r2SCAN meta-GGA run on Sc2Ir5Sn (space group Pbam) finished: electrons per atom (filled shells, Sn 5p) = 2.9, band centre from the Fermi level (filled shells, Sn 5p) = -4.09 eV
r2SCAN meta-GGA run on HoBO3 (space group R-3c) finished: lattice thermal conductivity along a at 300 K by the Boltzmann equation in r2SCAN = 5.55 W/(m K), lattice thermal conductivity along b at 300 K by the Boltzmann equation in r2SCAN = 5.55 W/(m K), lattice thermal conductivity along c at 300 K by the Boltzmann equation in r2SCAN = 5.69 W/(m K), free path beyond which half of the heat is carried at 300 K by the Boltzmann equation in r2SCAN = 20.8 nm, mean lattice thermal conductivity with one isotope of each element at 300 K by the Boltzmann equation in r2SCAN = 5.71 W/(m K), share of the heat-carrying phonons' scattering that is by four-phonon collisions at 300 K by the Boltzmann equation in r2SCAN = 7.0 %
r²SCAN+rVV10 with HSE06 band edges run on InAs(110) grown on SiC(110) [F-43m] finished: valence offset (film less substrate) = 1.07 eV, conduction offset (film less substrate) = -0.858 eV
r2SCAN meta-GGA run on orthorhombic TiW2Tc (space group Pmma, No. 51) finished: bulk modulus = 260 GPa
r2SCAN meta-GGA run on Fe31Pd32Cu (space group I4/mmm) finished: shear modulus = 72 GPa, Young's modulus = 190 GPa
r2SCAN meta-GGA run on hexagonal Mg6HgPb2 (space group P-62m, No. 189) finished: wavelength (dip in reflectance) = 460 nm, reflectance (dip in reflectance) = 69 %
r2SCAN meta-GGA run on GaTaO4 (space group Pnc2) finished: rms displacement along one axis at 0 K (Ga) = 0.037 Å, rms displacement along one axis at 0 K (Ta) = 0.027 Å, rms displacement along one axis at 0 K (O) = 0.052 Å
r2SCAN meta-GGA run on layered perovskite Sr2RuO4 (space group I4/mmm), (100) surface, 5.7 Å film finished: density of states within about 0.2 eV of the Fermi level = 0.892 states/eV per atom
r2SCAN meta-GGA run on monoclinic MnV2S4 (space group C2/m, No. 12) finished: field gradient Vzz (Mn) = -1.82 ×10²¹ V/m², field gradient's asymmetry (Mn) = 0.19, quadrupole coupling size (Mn) = 14.5 MHz, highest NQR line (Mn) = 4.33 MHz, field gradient Vzz (V) = 2.80 ×10²¹ V/m², field gradient's asymmetry (V) = 0.48
r²SCAN shifted to the HSE06 gap run on LiRhZrO4 (space group Imma) finished: refractive index at long wavelengths = 2.15, electronic permittivity = 4.64, refractive index at 589 nm = 2.22, birefringence at long wavelengths = 0.071, birefringence at 589 nm = 0.097, Abbe number = 23
r²SCAN+rVV10 run on orthorhombic CsAs2Se3 (space group Pnma, No. 62) finished: formation energy = -0.56 eV/atom
r2SCAN meta-GGA run on La2O2Se (space group I4/mmm) finished: energy above hull = 0.0 meV/atom, cohesive energy = 6.61 eV/atom, density = 6.24 g/cm³
r²SCAN+rVV10 run on trigonal In3N2 (space group P3m1, No. 156) finished: mean surface energy of the equilibrium shape = 0.84 J/m², share of the equilibrium shape on its main form of face = 55 %, flatness of the equilibrium shape = 2.31, elongation of the equilibrium shape = 1, formation energy of a 5 nm particle = 0.057 eV per atom
HSE06 hybrid DFT run on cubic Ho3ScO6 (space group Ia-3, No. 206) (remark: 4f levels left out) finished: theoretical band gap = 5.39 eV
r2SCAN meta-GGA run on FePd2O6, Co replacing Pd (CoPd) in a sheet, 1 in 8 (remark: doubtful: the cells may be in different spin or electronic states, so their differences needn't come from the stated change) finished: lattice constant a = 5.105 Å, height between the outermost atoms = 1.935 Å, mean distance from the doped site to its 6 nearest neighbours = 1.913 Å, change in area per atom = -3.951 %
r²SCAN+rVV10 run on W2SO5 (space group P4mm), +1% biaxial strain in the (110) plane (remark: doubtful: it relaxed to a cell whose proportions differ from the given one's by over 8%) finished: volume = 17.8 Å³/atom
r²SCAN+SOC run on cubic Lu2Ta2O7 (space group Fd-3m, No. 227), electrons in the conduction band (remark: The undoped crystal's own electrons and holes change the coefficient by 10 μV/K or more up to 10²¹ per cm³ at 300 K, up to 10²¹ at 600 K and up to 10²¹ at 900 K, and the second set's often at heavier doping and lower temperature too. Those values, of which some even have their sign reversed, hang on the overlap, and on giving electrons and holes the same relaxation time. r2SCAN can close a real gap. HSE06 gives these bands no gap) finished: Seebeck coefficient at 600 K (doping 1e+18 per cm³) = 10 μV/K, Seebeck coefficient at 600 K (doping 1e+19 per cm³) = 9 μV/K, Seebeck coefficient at 600 K (doping 1e+20 per cm³) = 5 μV/K, Seebeck coefficient at 600 K (doping 1e+21 per cm³) = -32 μV/K
r2SCAN meta-GGA run on monoclinic Ba3Sr7Ga4 (space group C2/m, No. 12) finished: elastic constant (C11) = 29.5 GPa, elastic constant (C12) = 15.1 GPa, elastic constant (C13) = 13.4 GPa, elastic constant (C22) = 32.7 GPa, elastic constant (C23) = 13.7 GPa, elastic constant (C33) = 24.4 GPa
r2SCAN meta-GGA run on cubic La3Sb5O12 (space group I-43m, No. 217) finished: field gradient Vzz (La) = -20.7 ×10²¹ V/m², field gradient's asymmetry (La) = 0.00, quadrupole coupling size (La) = 103 MHz, highest NQR line (La) = 22.1 MHz
r2SCAN meta-GGA run on monoclinic Cs2KBO3 (space group C2, No. 5) finished: electron density of states mass = 0.52 m_e, effective density of conduction states at 300 K = 9.4e+18 per cm³, distance to the next conduction band = 1.28 eV, hole mass = 22 m_e, hole density of states mass = 12 m_e, effective density of valence states at 300 K = 1.1e+21 per cm³
r2SCAN meta-GGA run on tetragonal CoNiPt2 (space group P4/mmm, No. 123) finished: shear modulus = 104 GPa, Young's modulus = 271 GPa
r2SCAN meta-GGA run on Ta6MnFe5 (space group Immm) finished: resistivity times mean free path along worst axis = 15.7 ×10⁻¹⁶ Ω m², spin polarisation of current = 26 %
r2SCAN meta-GGA run on orthorhombic Y3InO6 (space group Cmc21, No. 36) finished: field gradient Vzz (In) = -13.8 ×10²¹ V/m², field gradient's asymmetry (In) = 0.12, quadrupole coupling size (In) = 257 MHz, highest NQR line (In) = 42.7 MHz
AM05 run on magnesiochromite (magnesium chromite) finished: theoretical least direct gap = 1.54 eV [experiment: MgCr2O4 (Fd-3m): band gap 3.47 eV (nanostructure, UV-vis absorbance)]
r2SCAN meta-GGA run on tetragonal MgRh2B2 (space group I4/mmm, No. 139) (remark: metallic, and in good metals electrons carry most of the heat) finished: electronic thermal conductivity by Wiedemann Franz at 300 K = 51 W/(m K), bulk over shear modulus = 2.21, longitudinal sound speed = 6.75 km/s, transverse sound speed = 3.59 km/s, mean sound speed = 4.01 km/s, Debye temperature = 527 K, minimum lattice thermal conductivity = 1.5 W/(m K)
r2SCAN meta-GGA run on triclinic Cu6OF11 (space group P1, No. 1) finished: effective density of valence states at 300 K = 2.2e+20 per cm³, distance to the next valence band of its spin = 0.12 eV, distance to the valence top of the other spin = 0.08 eV
optB86b-vdW run on rhombohedral Ti2PTe2 (space group R-3m, No. 166) finished: formation energy = -0.95 eV/atom
r2SCAN meta-GGA run on orthorhombic V3NiIr2 (space group Cmmm, No. 65) finished: nearest neighbours (V–Ir) = 2.59 Å, nearest neighbours (V–Ni) = 2.59 Å
SevenNet-0 (machine-learned potential) run on Ge3PO4F3 (space group P1) finished: lowest optical phonon at the zone centre (negative if imaginary) = 35.77 cm⁻¹
HSE06+SOC run on monoclinic AgCdInSe3 (space group Cm, No. 8) finished: undoped Seebeck coefficient (best conducting, 600 K) = -155 μV/K, undoped Seebeck coefficient (best conducting, 900 K) = -93 μV/K, undoped Seebeck coefficient (second, 600 K) = -506 μV/K, undoped Seebeck coefficient (second, 900 K) = -348 μV/K, undoped Seebeck coefficient (third, 600 K) = -638 μV/K, undoped Seebeck coefficient (third, 900 K) = -442 μV/K
r2SCAN meta-GGA run on orthorhombic Sc6Pd5 (space group Immm, No. 71) finished: shear modulus = 35 GPa, Young's modulus = 93 GPa
r²SCAN+U+rVV10 run on triclinic KMnSn2Cl8 (space group P-1, No. 2) finished: nearest neighbours (Mn–Cl) = 2.29 Å, nearest neighbours (Sn–Cl) = 2.57 Å, nearest neighbours (K–Cl) = 3.19 Å